magnesium cyanamide (P63/mmc, hexagonal), +4.5% shear strain between [1-100] and [0001] / HISS / theoretical smallest direct gap: 6.120 eV
lead magnesium sulfide Pb3MgS4 (P4/mmm, tetragonal), +3% biaxial strain in the (001) plane / SCAN0 / theoretical smallest direct gap: 1.788 eV
GaAlB2N4 (R3m, rhombohedral) / r²SCAN50 / theoretical smallest direct gap: 8.181 eV
sodium iridium sulfide NaIrS2 (R3m, rhombohedral) / evGW0@PBEsol / theoretical smallest direct gap: 1.713 eV
ScNbO4 (C2/m) / vdW-DF-cx / theoretical smallest direct gap: 3.670 eV [experimental value: ScNbO4 (monoclinic wolframite-type, P2/c): band gap 4.8 eV (powder, UV-vis diffuse reflectance)]
yttrium aluminum telluride Y3AlTe6 (R-3, rhombohedral), at 2 GPa / GW (G0W0 from HSE06) / theoretical smallest direct gap: 1.963 eV
Tl2TeCl2Br4 (I4/m, tetragonal) / HSE06 / theoretical smallest direct gap: 3.170 eV / hole mass (harmonic mean over directions): 2.162 m_e
AsSeCl (P21/m, monoclinic) / TASK / theoretical smallest direct gap: 1.497 eV
arsenic pentasulfide (C2/m, monoclinic) / TM / theoretical smallest direct gap: 1.477 eV
strontium silver arsenide Sr2AgAs (Fm-3m, cubic) / PBEsol+SOC (remark: doubtful: the gap is so narrow that the bands may be crossed or inverted) / theoretical smallest direct gap: 0.224 eV
cesium scandium iodide Cs2ScI5 (P4/mmm, tetragonal), -0.75% uniaxial strain along [001] / DSH / theoretical smallest direct gap: 4.717 eV
B1 calcium oxide, -3.6% biaxial strain in the (110) plane, other dimensions held / HSE06 / theoretical smallest direct gap: 5.581 eV / hole mass (harmonic mean over directions): 0.833 m_e / mean in-plane stress, positive in tension: -12.08 GPa [experimental value: unstrained CaO (NaCl type, Fm-3m): smallest direct gap 6.88 eV (single crystal, 2 K, direct gap at X point)]